Compound & Space group & Case & Functional & Remark & Result & measured \\
\hline
Ag3AsO4 & I-42m & - & r²SCAN+rVV10 & - & average volume per atom 15.1 Å³/atom & Ag3AsO4 (P-43n): volume = 14.31 Å³/atom (diffraction) \\
2H-silicon carbide & - & (0001)-plane biaxial strain: +3% & HSE06@PBE & - & computed band-gap energy 3.27 eV & unstrained SiC (2H, P63mc): band gap = 3.33 eV (indirect, exciton gap) \\
triclinic K2PdH4F8 & #2 & - & HSE06 & - & computed band-gap energy 4.15 eV & - \\
tetragonal silica (SiO2) & #141 & - & PBE0@PBE & - & computed Eg (direct) 9.699 eV & SiO2 (P42/mnm): optical gap = 8.75 eV (single crystal, 290 K, optical absorption threshold) \\
cubic SbPo & #225 & - & r²SCAN+rVV10 & - & density 8.31 g/cm³; E_hull (compound itself excluded from the hull) 87 meV atom⁻¹; cohesive energy 2.56 eV per atom; DOS at EF 0.54 per eV per atom & - \\
hexagonal chromium nickel phosphide CrNiP2 & #194 & - & r2SCAN & - & density 5.71 g/cm³; E_hull (compound itself excluded from the hull) 106 meV atom⁻¹; cohesive energy 4.16 eV per atom; DOS at EF 0.44 per eV per atom & - \\
hexagonal intermetallic Pd2AgSn & #187 & constrained to the Au2AgSn lattice & r2SCAN & - & mean nearest-neighbour distance 2.789 angstrom; Pd-site bond length averaged over the 8 nearest neighbours 2.816 angstrom & - \\
Be & P63/mmc & +1.2% uniaxial strain along [0001] & r2SCAN & doubtful & ab-plane electron-phonon resistivity at 300 K 2.965 micro-ohm cm; electron-phonon coupling strength λ 0.162 & unstrained Be (P63/mmc): resistivity = 3.21 μΩ cm (in the basal plane, 293 K, critical evaluation of published data), electron–phonon coupling constant = 0.24 (recommended thermodynamic lambda) \\
rhombohedral copper scandium sulfide Cu3ScS3 & #148 & - & HSE06 & - & computed direct band gap 2.20 eV & Cu3ScS3 (trigonal, P-3): band gap = 1.86 eV (thermal gap from conductivity) \\
hexagonal pentatantalum trisilicide (Ta5Si3) & #193 & constrained to the V5Si3 lattice & PBEsol & - & computed band-gap energy 0.00 eV & unstrained Ta5Si3 (hexagonal, P63/mcm): band gap = 0 eV (metallic, no gap) \\
Li3NiNCl & Pmmm & - & r2SCAN & - & ΔEf -0.83 eV per atom & - \\
monoclinic lead mercury bromide Pb3HgBr6 & #11 & - & r2SCAN & - & density 6.47 g/cm³; E_hull (compound itself excluded from the hull) 34 meV atom⁻¹; cohesive energy 2.62 eV per atom & - \\
Ba5Pt2Bi & I4/mcm & - & r2SCAN & - & magnetic moment 0.00 Bohr magnetons per atom & - \\
Lu2Co15Cu2 & R-3m & - & r2SCAN & - & maximum magnetic moment on an individual atom 1.90 Bohr magnetons; magnetization 1.24 T; absolute DOS spin polarization at EF 54 %; FM stabilisation energy against the most favourable competing order 152 meV per magnetic atom & - \\
cubic GaN:Mg containing 24% cubic AlN (dopant concentration 10^16 cm⁻³, growth temperature 920 °C, anion share 1) & - & - & HSE (33% exact exchange) & - & acceptor transition level relative to the VBM 0.526 eV & - \\
tetragonal rubidium scandium indium oxide Rb2ScInO4 & #82 & - & r2SCAN & - & average volume per atom 19.3 Å³/atom & - \\
rhombohedral intermetallic Ba2Pd3In & #166 & - & r2SCAN & - & magnetic moment 0.00 Bohr magnetons per atom & - \\
Cu3In3Te4I4 & P-4 & - & HSE06 & - & computed band-gap energy 1.53 eV & - \\
tetragonal Ba4SnS4F4 & #121 & - & PBEsol & - & computed band-gap energy 2.61 eV & - \\
orthorhombic lithium beryllium aluminum sulfide LiBe3AlS5 & #33 & - & r2SCAN & - & total (electronic + ionic) dielectric constant 7.2 & - \\
NaCuAs & P63/mmc & - & PBE & - & computed band-gap energy 0.00 eV & - \\
rhombohedral iron chromium oxide Fe3Cr5O12 & #146 & - & r2SCAN & - & computed direct band gap 1.12 eV & - \\
monoclinic lithium manganese(III) oxide (LiMnO2) & #4 & - & r²SCAN+U+rVV10 & - & density 4.20 g/cm³ & LiMnO2 (orthorhombic, Pmmn): density = 4.2 g/cm³ \\
cubic rubidium potassium chloride RbK3Cl4 & #221 & - & r²SCAN+rVV10 & - & density 2.26 g/cm³; E_hull (compound itself excluded from the hull) 10 meV atom⁻¹; cohesive energy 3.38 eV per atom & K0.75Rb0.25Cl (alloy, rock salt, Fm-3m): density = 2.218 g/cm³ (300 K, X-ray density) \\
trigonal barium magnesium antimonide BaMg2Sb2 & #164 & at 3 GPa & PBEsol & without LO-TO splitting & highest-frequency Γ mode without LO–TO splitting 252 cm-1 & - \\
tetragonal barium molybdate & - & - & PBEsol & - & lattice parameter a 5.576 angstrom; lattice parameter c 12.61 angstrom; density 5.036 g/cm³; mean nearest-neighbour distance 1.932 angstrom & a = 5.56 Å (powder XRD), density = 5.01 g/cm³ (tetragonal, 298 K) \\
rhombohedral CNH6F & #160 & 2D sheet, 3-layer stack & PET-OMat-S+D3(BJ) (machine-learned potential) & - & cleavage energy 0.35 J m-2 & - \\
zinc-blende BeS & F-43m & - & PBE & - & shear modulus (VRH average) 66.29 GPa; Hill Young's modulus EH 160.6 GPa; elastic tensor component C11 156.9 GPa; elastic tensor component C12 60.67 GPa; elastic tensor component C44 82.16 GPa & - \\
rhombohedral LiNCO & #160 & - & PBEsol & doubtful: the cell is unstable against strain in DFT & elastic tensor component C11 45.46 GPa; elastic tensor component C12 29.41 GPa; elastic tensor component C13 14.60 GPa; elastic tensor component C33 154.2 GPa; elastic tensor component C44 -13.19 GPa & - \\
cubic lithium iodide (LiI) & #225 & uniaxial [001] strain of +2% & r2SCAN & - & average volume per atom 27.7 Å³/atom & unstrained LiI (Fm-3m): volume = 27.00 Å³/atom (diffraction) \\
WSi2C3 & P3m1 & - & PET-OMat-S (machine-learned potential) & - & average volume per atom 11.3 Å³/atom & - \\
NpPS & P21/m & - & r2SCAN & - & density 8.03 g/cm³; E_hull (compound itself excluded from the hull) -66 meV atom⁻¹; cohesive energy 5.20 eV per atom; DOS at EF 0.15 per eV per atom & - \\